Computed values

compound & symmetry & case & method & remark & result & lab value \\
\hline
MoZr$_2$C & P6$_3$/mmc & - & r2SCAN & - & lowest zone-center optical phonon frequency (negative if imaginary) -73.01 cm-1 & - \\
TiN (0 0 1) & - & 14.7 Å film & PBE & - & D(E) averaged from about 0.2 eV below to about 0.2 eV above E$_F$ 0.445 states/eV per atom & - \\
Sr$_5$Si$_3$ & I4/mcm & - & r2SCAN & - & mass per unit volume 3.36 g/cm3; decomposition energy (negative if stable) 2 meV atom⁻¹; E$_{coh}$ 3.35 eV per atom; total DOS at the Fermi energy 0.30 per eV per atom & - \\
NaAsS$_2$ & P2$_1$/c & - & r2SCAN & - & mass per unit volume 2.83 g/cm3; decomposition energy (negative if stable) 6 meV atom⁻¹; E$_{coh}$ 3.17 eV per atom & density = 2.86 g/cm³ (monoclinic, directly measured density) \\
VO & P$\bar{6}$2m & - & HSE06 & - & theoretical smallest direct gap 1.50 eV; mass per unit volume 5.26 g/cm3 & VO (rock-salt, Fm-3m): density = 5.758 g/cm³ (287 K) \\
Ag$_{15}$Pd$_3$Mn$_2$ & R$\bar{3}$m & - & r2SCAN & - & largest site-resolved magnetic moment 4.07 Bohr magnetons; saturation magnetization 0.00 T; abs((N_↑ − N_↓)/(N_↑ + N_↓)) at E$_F$ 0.0 %; magnetic energy difference ΔE = E$_{other}$ − E$_{FM}$ (lowest-energy other order) -105 meV per magnetic atom & - \\
antifluorite K$_2$S & - & - & PBEsol & - & bulk modulus K 20 GPa & - \\
Ta$_3$W & P4/mmm & on the lattice of WMo3 & PBEsol & - & basal-plane ρλ 4.520 10⁻¹⁶ Ω m²; (ρλ)_c 4.841 10⁻¹⁶ Ω m² & - \\
NiRu & R$\bar{3}$m & - & MACE-MPA-0 (machine-learned potential) & - & lowest zone-center optical phonon frequency (negative if imaginary) 107.0 cm-1 & - \\
NaZrSbO & P4/nmm & - & HSE06 & - & theoretical smallest direct gap 0.76 eV & - \\
Fe$_3$Nb$_2$Si & P6$_3$/mmc & double counting: fixed, kelvin: 300 & PBEsol+DMFT at 300 K with a fixed double counting, paramagnetic & - & charge gap of the paramagnetic DMFT solution 0.0 eV; DMFT mass enhancement 1/Z 2.9; electronic specific heat coefficient γ per formula unit from dynamical mean-field theory 82.2 mJ/(mol K²); largest long-lived local moment of the paramagnet along a single axis from dynamical mean-field theory 0.8 Bohr magnetons; max. local √⟨m_z²⟩ (DMFT) 1.98 Bohr magnetons & - \\
Ca2AgSn & Amm2 & +1.2% biaxial strain in the (100) plane & revPBE & doubtful: the k-mesh, or the interpolation on it, may be too coarse & D(E) averaged from about 0.2 eV below to about 0.2 eV above E$_F$ 0.548 states/eV per atom; avg. Fermi velocity v$_F$ 4.275 10⁵ m/s & - \\
ordered Hf$_{1.5}$Ti$_{0.5}$N (0 1 0) & Amm2 & 11.2 Å film & PET-OMat-S (machine-learned potential) & - & E$_{surf}$ 2.02 J m-2 & - \\
Te2SeO7 & Pmn21 & - & r2SCAN+rVV10 & - & mass per unit volume 4.92 g/cm3; decomposition energy (negative if stable) 37 meV atom⁻¹; E$_{coh}$ 3.70 eV per atom & density = 4.82 g/cm³ (directly measured density, not X-ray) \\
alpha-B & - & -1% biaxial strain in the (0001) plane & r2SCAN0 & - & theoretical band gap E$_g$ 2.49 eV & unstrained B (phase not stated): band gap = 1.55 eV (298 K) \\
VRbBr$_3$ & P6$_3$/mmc & - & PBE & - & mass per unit volume 3.98 g/cm3; decomposition energy (negative if stable) -31 meV atom⁻¹; E$_{coh}$ 3.32 eV per atom & - \\
Bi$_2$MgSr & I4/mmm & - & r2SCAN+rVV10 & - & magnetization M 0.00 μ_B/atom & - \\
TiBa$_3$S$_5$ & I4/mcm & - & r2SCAN+rVV10 & - & formation enthalpy -2.22 eV per atom & - \\
Sn$_2$Si$_4$C$_5$Ge & P3m1 & +2% biaxial strain in the (0001) plane, other dimensions held & rev-vdW-DF2 & - & theoretical band gap E$_g$ 0.00 eV & - \\
SnCu$_2$In & P$\bar{6}$m2 & - & PET-OMat-S (machine-learned potential) & - & modulus of rigidity (Hill average) 20.91 GPa; VRH Young's modulus 57.21 GPa; elastic modulus C$_{11}$ 90.53 GPa; elastic modulus C$_{12}$ 70.66 GPa; elastic modulus C$_{13}$ 51.80 GPa; elastic modulus C$_{33}$ 121.1 GPa & - \\
Ir₃SmB₂ & P6/mmm & - & r2SCAN & - & spread of SC gap Δ(k) over the FS, r2SCAN 91 %; intrinsic coherence length ξ$_0$ from r²SCAN 87 nm; defect-free London length λ$_L$ with the r2SCAN functional 62 nm; λ$_{ep}$⟨(ħω)²⟩ with the r²SCAN functional 374 meV²; logarithmic average phonon frequency ω$_{log}$ in r2SCAN 9.8 meV; superconducting thermodynamic critical field B$_c$ at T = 0 K 47 mT & - \\
fluorite-type NbH$_2$ & - & +1.2% uniaxial strain along [001] & PBEsol & - & lowest zone-center optical phonon frequency (negative if imaginary) 1109 cm-1; phonon-induced electrical resistivity parallel to the basal plane at 300 K 11.95 μΩ cm; phonon-limited resistivity along the c axis at 300 K 10.97 μΩ cm; EPC constant λ 0.399; electron MFP at 300 K 7.418 nm & - \\
AlAcN$_2$ & Cmce & - & r2SCAN+rVV10 & - & formation enthalpy -1.50 eV per atom & - \\
La2MoO6 & I-42m & - & HSE06 & - & theoretical band gap E$_g$ 5.17 eV & band gap = 3.65 eV (powder, absorption edge from reflection spectrum) \\